DFT results

We ran rVV10 on elemental sodium (Na) (Im-3m) ((111) biaxial strain, ε = -1.5%) (remark: doubtful: the k-mesh, or the interpolation on it, may be too coarse) and found that its volume is 34 Å³/atom. Measurements on unstrained Na (Im-3m) find a volume of 39.49 Å³/atom (293 K, diffraction).
When glassy (Bi2O3)0.156(Ga2O3)0.094(TeO2)0.75 is calculated with r²SCAN with HSE06's shift (remark: a learned potential made the glass), the computed Tauc gap is 3.696 eV and the refractive index at 633 nm is 2.168.
When Sc4Ag2ZnAl (R-3m) is calculated with DFT-r2SCAN, the computed band gap is 0.0 eV.
We ran GLLB-SC on SnGe3S3Te (Pm) and found that its mean electron effective mass is 1.04 m_e.